Q: What does r²SCAN give for Y6AuSe3S2 (C2/m)?
A: The average volume per atom is 24 Å3/atom.

Task: estimate the GGA-PBEsol result for copper (I4/mmm).
Answer: average volume per atom 11 Å3/atom
In the lab, Cu (Fm-3m) shows a volume of 11.81 Å³/atom (diffraction).

Task: estimate the r²SCAN result for NaC2N3 (P21/c).
Answer: average volume per atom 12 Å3/atom
Experimentally, it has a volume of 12.49 Å³/atom (295 K, diffraction).

Q: What does BEEF-vdW give for LiNbO3-type zinc metatitanate?
A: The average volume per atom is 11 Å3/atom.

Task: estimate the r2SCAN+rVV10 result for Pd5Te3 (P-43m).
Answer: average volume per atom 20 Å3/atom

Q: What does r²SCAN give for Sc5ZrN4 (C2/m)?
A: The average volume per atom is 14 Å3/atom.

Task: estimate the CHGNet 0.3.0 (machine-learned potential) result for Sr3C (Cmme).
Answer: average volume per atom 36 Å3/atom

Q: What does r²SCAN give for Ra3IrO6 (C2/m)?
A: The average volume per atom is 18 Å3/atom.